Compound & Symmetry & System & Theory & Result & expt. \\
\hline
B1 LaS & - & +1% biaxial strain in the (001) plane & r2SCAN meta-GGA & V/N 26.0 A^3/atom & unstrained LaS (Fm-3m): volume 24.24 Å³/atom (diffraction) \\
NiAlO3 & R-3 & - & GGA-PBEsol & crystal density 5.061 g cm⁻³; average nearest-neighbor distance 1.876 Å; a 4.836 Å; c 12.99 Å; average distance d$_{avg}$ from Ni to the 6 nearest atoms 1.946 Å & - \\
Pt3Cd & Pmma & - & GGA-PBE & formation enthalpy -0.17 eV/atom & - \\
PbSe$_{2}$ & I4/mcm, tetragonal & - & r²SCAN+rVV10 & V/N 26.8 A^3/atom & - \\
Ba$_{2}$Cs$_{2}$O$_{9}$U$_{2}$ & P-3m1, trigonal & - & r2SCAN meta-GGA & formation enthalpy -3.08 eV/atom & - \\
LiN$_{3}$ & C2/m, monoclinic & - & r²SCAN+D4 & crystal density 1.93 g cm⁻³ & density 1.84 g/cm³ (monoclinic) \\
GaIn$_{2}$N$_{3}$ & Immm, orthorhombic & - & WC & frequency of the lowest Γ-point optical mode (negative values denote imaginary frequencies) -137.8 cm^-1 & - \\
BaO$_{8}$Tl$_{4}$V$_{2}$ & Cmc2$_{1}$, orthorhombic & - & r²SCAN+rVV10 & formation enthalpy -2.10 eV/atom & - \\
ClSSc & Pmmn, orthorhombic & - & rev-vdW-DF2 & net spin moment 0.00 Bohr magnetons per atom & - \\
Cu$_{2}$MgS$_{4}$Sn & Pmn2$_{1}$, orthorhombic & - & r2SCAN meta-GGA & bulk modulus B 71 GPa & - \\
Br$_{2}$PdRb$_{4}$ & P4/mmm, tetragonal & - & r²SCAN+rVV10 & computed energy band gap 0.00 eV & - \\
Hf2Sn2Se3S5 & Cm & sheet, 1 layer & PBE+D3(BJ) & cleavage energy 0.36 J m-2 & - \\
BiI$_{6}$Sb & P312, trigonal & nanosheet, 1 layer & PBE+D3(BJ) & cleavage energy 0.20 J m-2 & - \\
InLiS$_{2}$ & R-3m, rhombohedral & - & r2SCAN meta-GGA & first-step gravimetric O$_{2}$ capacity 13.8 % & - \\
KCoCl4 & I41/a & - & r²SCAN+U & formation enthalpy -1.25 eV/atom & - \\
IIrTe & F-43m, cubic & - & r²SCAN+rVV10 & crystal density 8.42 g cm⁻³; decomposition energy (negative if stable) 37 meV/atom; cohesive energy 4.07 eV/atom & - \\
CaCl$_{2}$ & R-3m, rhombohedral & - & r²SCAN+D3(BJ)-ATM & frequency of the lowest Γ-point optical mode (negative values denote imaginary frequencies) 169.3 cm^-1; average high-frequency dielectric constant 2.674; long-wavelength refractive index n$_{∞}$ averaged over polarisation directions 1.635; refractive index difference n$_{e}$ − n$_{o}$ -0.067 & CaCl2 (Pnnm): refractive index 1.52 (at 589 nm, 298 K) \\
Br$_{3}$Lu & R-3, rhombohedral & - & HSE06+D3 & computed smallest direct band-gap energy E$_{g}$,dir 5.39 eV; crystal density 5.42 g cm⁻³; decomposition energy (negative if stable) -378 meV/atom & density 5.17 g/cm³ (rhombohedral) \\
F$_{3}$La & I4/mmm, tetragonal & - & HSE06 hybrid DFT & computed energy band gap 7.83 eV & F3La (P-3c1): band gap 10.0 eV (approximate value) \\
As$_{2}$B$_{3}$Bi & P3m1, trigonal & - & GGA-PBEsol & crystal density 6.893 g cm⁻³; average nearest-neighbor distance 2.097 Å; a 3.537 Å; c 8.700 Å; average Bi-site bond length (4 nearest neighbors) 2.276 Å & - \\
CeInRh$_{2}$ & Fm-3m, cubic & - & GGA-PBE & net spin moment 0.10 Bohr magnetons per atom & - \\
AsCsK$_{2}$ & Fm-3m, cubic & - & r²SCAN+rVV10 & V/N 34.2 A^3/atom & - \\
ordered Ga$_{0.5}$Al$_{1.5}$NAs & P-4m2, tetragonal & - & PET-OMat-S (machine-learned potential) & V/N 16.4 A^3/atom & - \\
Li$_{2}$MgSb$_{2}$Sr & P-3m1, trigonal & - & r²SCAN, of the electrons alone, at long wavelengths & refractive index (RI) 3.179; double refraction 0.018 & - \\
CrO$_{2}$Sr & P4/mmm, tetragonal & - & r²SCAN+U & maximum on-site magnetic moment 2.82 μ_B; magnetization 0.00 T; magnetic energy difference ΔE = E$_{other}$ − E$_{FM}$ (lowest-energy other order) -265 meV per magnetic atom & - \\
AuGeHLa & P-3m1, trigonal & - & r2SCAN meta-GGA & plasma energy ħω_p (r2SCAN) 3.36 eV; electrical resistivity of a square nanowire 8 nm wide at room temperature (r2SCAN) 96.7 μΩ-cm; phonon-limited resistivity at 77 K from the Ziman formula (r2SCAN) 17.32 μΩ-cm; temperature coefficient of the phonon-limited resistivity at room temperature in r2SCAN 0.35 % per K; τ$_{Drude}$ (300 K, r2SCAN) 5.5 fs; resistivity anisotropy ρ$_{max}$/ρ$_{min}$ (r2SCAN) 1.73 & - \\
Bi$_{3}$SeZr$_{5}$ & P6$_{3}$/mcm, hexagonal & - & r²SCAN with the coupling to phonons & electronic heat capacity coefficient γ$_{el}$ (r2SCAN functional) 17.06 mJ/(mol K²) & - \\
HNa$_{3}$O & R3c, rhombohedral & - & rev-vdW-DF2 & crystal density 1.79 g cm⁻³; decomposition energy (negative if stable) 38 meV/atom & - \\
KNi$_{2}$P$_{2}$ & C2/m, monoclinic & - & r²SCAN+rVV10 & crystal density 3.92 g cm⁻³; cohesive energy 4.15 eV/atom; N(E$_{F}$) 0.278 per eV per atom & - \\
MgAl2H8 & P-3m1 & - & HSE06 hybrid DFT & computed smallest direct band-gap energy E$_{g}$,dir 6.03 eV & - \\
MnSiN2 & Pna21 & - & GGA-PBE & crystal density 4.30 g cm⁻³; decomposition energy (negative if stable) 53 meV/atom; cohesive energy 5.44 eV/atom & density 4.22 g/cm³ (β-NaFeO2 type, directly measured, not X-ray) \\
beta-MgPd$_{3}$ & Pm-3m, cubic & - & r2SCAN meta-GGA & crystal density 9.39 g cm⁻³; decomposition energy (negative if stable) 8 meV/atom; cohesive energy 3.97 eV/atom; N(E$_{F}$) 0.91 per eV per atom & - \\